Simulation summary

Crystal  Space group  System  Functional  Remark  Result  measured
CaTe2O5  P21/c  point defect Te(i)  r²SCAN with HSE06 band edges  -  zero-phonon line for hole capture in charge state +1 2.55 eV; dFC (hole capture, initial charge state +1) 1.00 eV; ⟨ħω⟩ (h⁺ capture, initial q = +1) 39 meV; luminescence peak if a centre of charge +1 captures a hole radiatively 1.55 eV; PL band width W(300 K) for hole capture by the +1 state 0.58 eV  -
Sc2SiSe  R-3m  -  HSE12  -  electronic DOS in a window of about ±0.2 eV centered on the Fermi energy 0.112 states/eV per atom  -
Fm-3m HoTe(100) on Fm-3m NaBr(100), fit 2  -  -  r²SCAN+rVV10  -  shortest nearest-neighbor distance across the interface 3.54 Å; interface dipole 0.0361 eV  -
CrFe2SnC  C2/m  -  DFT-r2SCAN  -  ρλ along the worst axis 33.3 ×10⁻¹⁶ Ω m²  -
HfNiP  P63/mmc  (11-20) surface, 5.5 Å film  DFT (LDA)  -  electronic DOS in a window of about ±0.2 eV centered on the Fermi energy 0.780 states/eV per atom  -
B19 WIr  -  ε_biax = -0.8% in the (001) plane  DFT-r2SCAN  -  electronic DOS in a window of about ±0.2 eV centered on the Fermi energy 0.601 states/eV per atom; avg. Fermi velocity vF 5.987 10⁵ m/s; strain energy 4.641 meV/atom; avg. in-plane stress (+ = tension) -6.085 GPa  -
CaCoRhAs2  I-4m2  -  r²SCAN+SOC  -  orbital moment μL of Co for spins parallel to the c axis 0.057 μ_B; orbital magnetic moment of cobalt with spins along [110] 0.053 μ_B  -
Sc2Se3  R-3m  -  r²SCAN+rVV10 shifted to the HSE06 gap  -  RI (long-wavelength limit) 2.69; optical dielectric constant 7.23; optical constant n at 589 nm 3.01; long-wavelength birefringence 0.227; double refraction for 589 nm light 0.325; photon energy at which the direct absorption coefficient reaches 1 μm⁻¹ 2.73 eV  -
PdPt2Bi2  R-3m  -  DFT-r2SCAN  -  Bi NQCC (absolute value) 150 MHz; Bi NQR frequency ν_NQR (highest line) 25.0 MHz  -
BaSrTa2O7  Immm  -  DFT-r2SCAN  -  Ta NQCC (absolute value) 1116 MHz; Ta NQR frequency ν_NQR (highest line) 233 MHz  -
Sr16Ti15TeO48  R3m  spin polarisation off  DFT-HSE06  -  ρ_calc 5.17 g/cc  -
c-BAs  -  point defect V(B)  r²SCAN with HSE06 band edges  further charges may be stable  transition level ε(1-/0) measured from the VBM 0.77 eV; transition level ε(1-/0) measured down from the CBM 1.06 eV; transition level ε(2-/1-) measured from the VBM 1.24 eV; transition level ε(2-/1-) measured down from the CBM 0.60 eV  -
ordered Mg0.2Cd0.8O  I-4  ε_[001] = -0.75%, uniaxial  PBEsol0+SOC  -  average volume per atom 14.8 A^3/atom  -
La2CrN4  Pnma  -  DFT-HSE06  -  calculated lowest direct bandgap 2.52 eV; calculated energy gap including spin-orbit interaction 2.44 eV  -
La2Al2Ge2C  C2/m  -  DFT-r2SCAN  -  imaginary dielectric function ε2 (interband only) at 3 eV 19; imaginary dielectric function ε2 (interband only) at 5 eV 10  -
smithsonite (ZnCO3)  R-3c  -  AM05  -  average volume per atom 9.4 A^3/atom  volume = 9.39 Å³/atom (diffraction)